Computed values

Compound	Space group	Case	Method	Result	measured
C$_{8}$H$_{6}$N$_{2}$O	P2$_{1}$/c, No. 14	-	r²SCAN+rVV10	2p orbital population per C atom (occupied states) 2.7; band center ε_2p − E$_{VBM}$ of occupied C states -4.88 eV; 1s orbital population per H atom (occupied states) 0.7; band center ε_1s − E$_{VBM}$ of occupied H states -6.00 eV; 2p orbital population per O atom (occupied states) 4.7; band center ε_2p − E$_{VBM}$ of occupied O states -2.91 eV	-
C9H20Cl2N2O5Pt	P-1	-	DFT-HSE06	calculated VBM–CBM gap 4.1 eV	-
Na$_{3}$SbS$_{3}$	P2$_{1}$3, No. 198	-	DFT-HSE06	ion-clamped dielectric constant 4.47; index of refraction 2.11; optical birefringence 0.000; sub-gap reflectivity R 0.128; electronic polarizability 20.8 Å³ per formula unit	-
alpha-Ga$_{2}$O$_{3}$	-	-	DFT-HSE06	onset of the high-absorption region (α ≥ 10/μm) 5.608 eV; 589 nm reflectivity 9.734 %; index of refraction at 589 nm 1.907; 589 nm extinction coefficient 0.000; index of refraction at 193 nm 2.167; 193 nm extinction coefficient 0.245	Ga2O3 (R-3c): refractive index = 2.01 (film, 269 nm, at 633 nm, spectroscopic ellipsometry)
La$_{3}$Pt$_{8}$Ge$_{3}$	C2/m, No. 12	-	DFT-r2SCAN	shear elastic modulus 38.1 GPa; Young's modulus (Y) 104 GPa; Poisson's ratio ν 0.37; ρ 13.3 g/cm^3; bulk modulus of elasticity 130 GPa; universal anisotropy index (5G_V/G$_{R}$ + K$_{V}$/K$_{R}$ − 6) 0.53	-
Pd2Si	I4/mmm	(100) surface	DFT-r2SCAN	surface energy per unit area 1.3 J m-2	-
Sn$_{3}$Ge$_{2}$Te$_{6}$	R$\bar{3}$m, No. 166	-	DFT-HSE06	calculated band gap including spin-orbit coupling 0.00 eV	-
Sc$_{8}$Te$_{3}$	C2/m, No. 12	-	DFT-r2SCAN	E$_{form}$ -0.8 eV per atom	-